Calculated properties

Ba2CaZn3O3S3 (space group R3) (-4.5% biaxial strain in the (0001) plane) was studied in MACE-MPA-0 (machine-learned potential), where its volume equals 19.5 Å³/atom.

Within HSE06 hybrid DFT, eta-Ti3N2 (space group R-3m) (at 4.5 GPa) is found to have a volume of 10.8 Å³/atom.

VCu2Bi (space group Pmm2) was studied in r2SCAN+rVV10, where its volume equals 17.0 Å³/atom.

Pd28B12O (space group P3m1, trigonal) (spin polarization neglected) was studied in r2SCAN meta-GGA, where its volume equals 12.3 Å³/atom.

Ti3Bi (space group Cmcm, orthorhombic) was studied in r2SCAN meta-GGA, where its volume equals 18.8 Å³/atom.

Mg2Sc2Zr (space group I4/mmm, tetragonal) was studied in r2SCAN meta-GGA, where its volume equals 23.5 Å³/atom.

Nb4Pd3Se12 (space group C2/m, monoclinic) was studied in r2SCAN+rVV10, where its volume equals 22.1 Å³/atom.

Within r2SCAN meta-GGA, LiSeAsS (space group Cm, monoclinic) is found to have a volume of 20.6 Å³/atom.

Ba3Sc2P4 (space group Pnma, orthorhombic) was studied in r2SCAN meta-GGA, where its volume equals 30.8 Å³/atom.

C10H8F6N8O (space group Cc, monoclinic) was studied in r2SCAN+rVV10, where its volume equals 9.9 Å³/atom.

germanium monoxide (GeO) (space group Pmn2_1, orthorhombic) (spin polarization neglected) was studied in r2SCAN+rVV10, where its volume equals 15.3 Å³/atom.

Within optB88-vdW, AuTeI (space group P2_1/c, monoclinic) is found to have a volume of 33.5 Å³/atom. Experimentally, AuTeI (P21/c) has a volume of 32.36 Å³/atom (diffraction).

TiAlN2 (space group P4/mmm) was studied in MEAM (force field), where its volume equals 9.2 Å³/atom.

Na2LiPuI6 (space group R3, rhombohedral) was studied in r2SCAN+rVV10, where its volume equals 36.8 Å³/atom.

B1 strontium telluride was studied in RPBE, where its volume equals 39.6 Å³/atom.

HfFePd6 (space group P4/mmm, tetragonal) was studied in r2SCAN meta-GGA (remark: not the ground state), where its volume equals 15.1 Å³/atom.

MgZn3Se2Te2 (space group P3m1, trigonal) was studied in PET-MAD-S 1.6 (machine-learned potential), where its volume equals 26.7 Å³/atom.

Within r2SCAN+rVV10, TlLuMnSe3 (space group Cmcm, orthorhombic) is found to have a volume of 26.0 Å³/atom.

CaHfSi2O7 (space group C2, monoclinic) was studied in r2SCAN meta-GGA, where its volume equals 12.3 Å³/atom.

Hg3Mg5S5Se3 (space group P3m1, trigonal) was studied in r2SCAN meta-GGA, where its volume equals 25.2 Å³/atom.

PdNbO4 (space group P2_1/c, monoclinic) (spin polarization neglected) was studied in r2SCAN meta-GGA, where its volume equals 11.5 Å³/atom.

La3Ni7Rh2 (space group R-3m, rhombohedral) was studied in r2SCAN meta-GGA, where its volume equals 15.7 Å³/atom.

TiSn2O6 (space group Pbcn, orthorhombic) was studied in r2SCAN meta-GGA, where its volume equals 11.3 Å³/atom.

Within PET-MAD-S 1.6 (machine-learned potential), normal spinel magnesium aluminate (ε_[110] = +0.8%, uniaxial) is found to have a volume of 9.4 Å³/atom. Experimentally, unstrained MgAl2O4 (Fd-3m) has a volume of 9.87 Å³/atom (diffraction).